Computed values

crystal	symmetry	case	method	remark	result	lab value
rhombohedral HgZnSTe	R3m	-	PBE	-	lowest optical phonon at the zone centre (negative if imaginary) 29.19 cm⁻¹	-
tetragonal LiKTe	P4/nmm	-	PBEsol	-	lowest optical phonon at the zone centre (negative if imaginary) 67.74 cm⁻¹; mean lattice thermal conductivity at 300 K 2.273 W/(m K); lattice thermal conductivity across the c axis at 300 K 2.734 W/(m K); lattice thermal conductivity along the c axis at 300 K 1.353 W/(m K); mean lattice thermal conductivity at 300 K with a single isotope of each element 2.363 W/(m K)	-
Cs2NiF6	Fm-3m	-	PBEsol	-	lowest optical phonon at the zone centre (negative if imaginary) 61.43 cm⁻¹	-
rutile tin(IV) oxide	P42/mnm	-	PBEsol	-	lowest optical phonon at the zone centre (negative if imaginary) 103.0 cm⁻¹; mean lattice thermal conductivity at 300 K 38.22 W/(m K); lattice thermal conductivity across the c axis at 300 K 31.95 W/(m K); lattice thermal conductivity along the c axis at 300 K 50.76 W/(m K); mean lattice thermal conductivity at 300 K with a single isotope of each element 40.30 W/(m K)	thermal conductivity 30.3 W/(m K) (ceramic, 311 K, 98% SnO2, bulk density 6.62 g/cm3), thermal conductivity 55 W/(m K) (rutile, in the basal plane), thermal conductivity 98 W/(m K) (along c, 300 K)
cubic NiRuWTi	F-43m	-	PBEsol	-	lowest optical phonon at the zone centre (negative if imaginary) 25.66 cm⁻¹	-
rocksalt yttrium monosulphide	Fm-3m	+2% uniaxial strain along [110]	PBEsol	-	lowest optical phonon at the zone centre (negative if imaginary) 292.3 cm⁻¹; electrons' mean free path at 300 K 5.075 nm	-
tetragonal TiRu2Ta3	P4/mmm	-	MACE-MPA-0 (machine-learned potential)	-	lowest optical phonon at the zone centre (negative if imaginary) 68.96 cm⁻¹	-
GeSiC2	R3m	+3% biaxial strain in the (0001) plane	PBEsol	-	lowest optical phonon at the zone centre (negative if imaginary) 161.7 cm⁻¹; mean lattice thermal conductivity at 300 K 125.7 W/(m K); lattice thermal conductivity across the c axis at 300 K 143.4 W/(m K); mean lattice thermal conductivity at 300 K with a single isotope of each element 157.4 W/(m K)	-
tetragonal Al2CuTi	P4/mmm	-	EAM (force field)	doubtful: it relaxed to a cell whose proportions differ from the given one's by over 8%	lowest optical phonon at the zone centre (negative if imaginary) 138.4 cm⁻¹	-
rhombohedral KO3Br	R3m	+3.6% biaxial strain in the (0001) plane	PBEsol	-	lowest optical phonon at the zone centre (negative if imaginary) 81.29 cm⁻¹	-
beta-elemental tin	-	-0.8% biaxial strain in the (001) plane	GFN1-xTB (tight binding)	-	lowest optical phonon at the zone centre (negative if imaginary) -54.36 cm⁻¹	-
trigonal SnGeSi2O8	P3	-	MACE-MPA-0 (machine-learned potential)	-	lowest optical phonon at the zone centre (negative if imaginary) -64.07 cm⁻¹	-
tetragonal PbFCl	P4/nmm	on the lattice of BaFCl	MACE-MPA-0 (machine-learned potential)	-	lowest optical phonon at the zone centre (negative if imaginary) -74.25 cm⁻¹	-
hexagonal TaHfN2	P-6m2	-	PBEsol	-	lowest optical phonon at the zone centre (negative if imaginary) 116.6 cm⁻¹; resistivity from phonons at 300 K (in the basal plane) 30.82 μΩ cm; resistivity from phonons at 300 K (along c) 13.38 μΩ cm; electron-phonon coupling constant λ 0.420; electrons' mean free path at 300 K 6.779 nm	-
cubic Ga2Au	Fm-3m	-2.4% uniaxial strain along [001]	PBEsol	-	lowest optical phonon at the zone centre (negative if imaginary) 139.3 cm⁻¹; resistivity from phonons at 300 K (in the basal plane) 9.168 μΩ cm; resistivity from phonons at 300 K (along c) 10.06 μΩ cm; electron-phonon coupling constant λ 0.512; electrons' mean free path at 300 K 11.59 nm	unstrained Ga2Au (Fm-3m): resistivity 12.9 μΩ cm (293 K, quoted from Jan and Pearson); unstrained Ga2Au (fluorite, Fm-3m): electron–phonon coupling constant 0.442 (single crystal, by McMillan's formula, from measured Tc, assuming mu* = 0.1)
hexagonal MoTiSi2	P-6m2	-	PET-OMat-S (machine-learned potential)	-	lowest optical phonon at the zone centre (negative if imaginary) 176.7 cm⁻¹	-